Simulation summary

Pb2MgTeO6 (space group R3)
functional: r²SCAN, static, by perturbation theory
static Kurtz–Perry effective NLO coefficient d$_{KP}$: 1.53 pm/V
maximum static SHG coefficient for parallel polarizations: 2.29 pm/V

Cu$_2$RhO$_3$ (space group C2/m, monoclinic)
functional: r2SCAN
D$_{calc}$: 6.76 g/cm³
E$_{compound}$ − E$_{competing}$ phases: 21 meV atom⁻¹
cohesive energy per atom: 4.39 eV atom⁻¹
total density of states (TDOS) at E$_F$: 0.18 per eV per atom

orthorhombic carnegieite NaAlSiO$_4$
functional: r2SCAN
high-frequency dielectric constant: 2.33

Na$_3$LiRe$_4$O$_{16}$ (space group P1, triclinic)
functional: HSE06
formation energy per atom: -1.81 eV atom⁻¹

Pd$_3$TeSe$_5$ (space group P2$_1$, monoclinic)
functional: HSE06
theoretical electronic band gap: 0.95 eV

ZnSO$_4$ (space group R$\bar{3}$, rhombohedral), spin polarization neglected
functional: r2SCAN
theoretical minimum vertical gap between the valence and conduction bands: 5.49 eV

cubic RbCdF$_3$ (space group Pm$\bar{3}$m, cubic), barium at the rubidium position, 1 of 8 replaced
functional: PBE
remark: doubtful
energy of substitution: -1.27 eV

Tl-1201 (TlSr$_2$CuO$_5$) (space group P4/mmm, tetragonal)
functional: r²SCAN+rVV10
total magnetic moment per atom: 0.00 μ_B/atom

NaCu$_4$S$_4$ (space group P$\bar{3}$m1, trigonal)
functional: isotropic Eliashberg theory in PBEsol
superconducting transition temperature from isotropic Eliashberg theory: 0.0 K

Co$_7$Ni (space group P$\bar{6}$m2, hexagonal)
functional: PBE
max. atomic moment: 1.70 μB
saturation magnetization: 1.61 T
magnitude of the spin polarisation of the Fermi-level density of states: 68 %
magnetic energy difference ΔE = E$_{other}$ − E$_{FM}$ (lowest-energy other order): 128 meV per magnetic atom

Au2BrCl (space group I41md), temperature: 300, doping: 19
functional: r²SCAN's bands with HSE06's correction to the gap (without spin-orbit coupling)
theoretical band gap of the band structure used (negative for band overlap): 2.27 eV

WP (space group P6$_3$/mmc, hexagonal)
functional: PBEsol
remark: doubtful
electron-phonon coupling constant λ: 0.528
experimental value: WP (Pnma): electron–phonon coupling constant 0.453 (single crystal, by McMillan's formula, McMillan formula)

Ca$_2$Mg$_5$Pd$_3$ (space group P4/mbm, tetragonal)
functional: r²SCAN, from the optical spectrum
free-carrier plasma frequency ω$_p$: 4.60 eV

W$_4$GaSe$_8$ (space group F$\bar{4}$3m, cubic)
functional: GFN1-xTB (tight binding)
lowest ω$_{opt}$(Γ) (< 0 if imaginary): -44.58 cm^-1

L12 ScAl3 (space group Pm-3m), -1.5% biaxial strain in the (110) plane
functional: PBEsol
D$_{calc}$: 3.167 g/cm³
average nearest-neighbor distance: 2.836 Å
minimum first-shell distance around Al: 2.836 Å
longest Al bond length in the first coordination shell: 2.902 Å
strain perpendicular to the (110) plane: 0.790 %
experimental value: unstrained ScAl3 (Pm-3m): density 3.032 g/cm³ (X-ray density)

SnS grown at 450 °C (anion share 1) with Li at a doping level of 10^17.5 cm⁻³
functional: r²SCAN
remark: in holes, at the solubility limit
log₁₀ of the upper limit on doping in cm⁻³: 20.45

Tb$_3$As$_2$S (space group Immm, orthorhombic)
functional: r2SCAN
D$_{calc}$: 7.70 g/cm³
E$_{compound}$ − E$_{competing}$ phases: -5 meV atom⁻¹
total density of states (TDOS) at E$_F$: 0.24 per eV per atom

TiVRhAl (space group F-43m)
functional: PBE
max. atomic moment: 2.13 μB
saturation magnetization: 0.59 T
magnetic energy difference ΔE = E$_{other}$ − E$_{FM}$ (lowest-energy other order): 48.6 meV per magnetic atom

Tb$_3$Ni$_4$Cd$_2$(001) surface (space group Immm, orthorhombic)
functional: RPBE
E$_{ads}$(H) from RPBE: 0.06 eV
adsorption energy of CH$_3$ calculated with the RPBE functional: 1.20 eV
ΔE(*H) − ΔE(*CH$_3$) (GGA-RPBE): -1.14 eV

CuAlTe$_2$ (space group I$\bar{4}$2d, tetragonal)
functional: PBE
lowest ω$_{opt}$(Γ) (< 0 if imaginary): 57.16 cm^-1

Zr$_3$GeO$_8$ (space group P$\bar{4}$3m, cubic)
functional: r2SCAN
total magnetic moment per atom: 0.00 μ_B/atom

NaAlSiSe$_4$ (space group I222, orthorhombic)
functional: r²SCAN+rVV10
ε$_s$: 9.6

Na$_5$Lu$_3$Fe$_2$O$_{10}$ (space group C2/m, monoclinic), double counting: following, kelvin: 600
functional: PBEsol+DMFT at 600 K, paramagnetic
DMFT-calculated electronic gap of the paramagnet: 4.5 eV
largest long-time local moment (z component, paramagnetic DMFT): 4.7 μB
maximum DMFT instantaneous local moment √⟨m_z²⟩: 4.77 μB

rocksalt ZrN (space group Fm$\bar{3}$m, cubic), at p = 2.5 GPa
functional: PBEsol
C44: 121.2 GPa
Hill-averaged Poisson ratio: 0.259
longitudinal sound velocity v$_l$ (polycrystalline): 8.152 km s⁻¹
polycrystalline transverse sound velocity: 4.650 km s⁻¹
Debye temperature Θ$_D$ from the average sound velocity: 677.7 K
experimental value: ZrN (B1, Fm-3m) at ambient pressure: Debye temperature 515 K (calorimetric, computed per mole of metal atoms only, low-temperature specific heat); ZrN (Fm-3m) at ambient pressure: C44 138 GPa (295 K, neutron scattering), Poisson's ratio 0.25